Calculated properties

Compound; Symmetry; Case; experiment; Functional; Remark; Theoretical bandgap energy [eV]
C18H10Cl2O2; #2; -; -; HSE06 hybrid DFT; -; 2.91
PdO2; #136; -; -; HSE06 hybrid DFT; -; 0.43
BaIrSiO6; P312; -; -; HSE06 hybrid DFT; doubtful; 0.95
VCoSi2; #129; -; -; HSE06 hybrid DFT; -; 0.00
SrPd2P2; #139; -; band gap 0 eV (ThCr2Si2 type, a metal, no gap); HSE06 hybrid DFT; -; 0.00
BaSrZn4P4; P-3m1; -; -; r2SCANh; -; 1.26
CoRh9Ir2; #123; -; -; r2SCAN meta-GGA; -; 0.00
Sr2GaTaO6; #87; -; -; HSE06 hybrid DFT; -; 5.69
CsRbGeO3; #12; -; -; HSE06 hybrid DFT; -; 5.09
Cs2CdO2; #139; -; -; r2SCAN+rVV10; -; 2.11
AlTaO4; #63; -; -; DD-RSH-CAM; -; 7.07
ordered Mg0.25Hg0.75Te; #215; -; -; evGW0@r2SCAN; -; 0.70
C4H5N2O3P; #14; -; -; r2SCAN+rVV10; -; 2.96
(1 0 0)-oriented RbSr2TaO5 surface; #71; 8.0 Å film; -; HSE12s; -; 3.74
C23H13Cl2NO; #2; -; -; HSE06 hybrid DFT; -; 2.25
V2C; #140; on the lattice of V2B; unstrained VC0.5 (alloy, orthorhombic, Pbcn): band gap 0 eV (a metal, no gap); r2SCAN meta-GGA; -; 0.00
LiSn3BiTe5; #160; -; -; N12; -; 0.41
MgMn4O8; #166; -; -; HSE06 hybrid DFT; -; 2.17
YPtSb; F-43m; -; band gap 0.16 eV (high-temperature resistivity); HSE06, corrected for spin-orbit coupling; -; 0.65
Rb2KTlI4; #10; -2.4% uniaxial strain along [100]; -; DD-r2SCANH; -; 5.55
Ba2CuHgO4; #123; -; -; HSE06 hybrid DFT; -; 1.62
Ba2GaBiO; #11; -; -; HSE06 hybrid DFT; -; 0.41
Ca3AlN3; #64; -; -; HSE06 hybrid DFT; -; 3.31
Tl2TeI6; #14; -; optical gap 1.47 eV (optical); r2SCAN meta-GGA; -; 1.77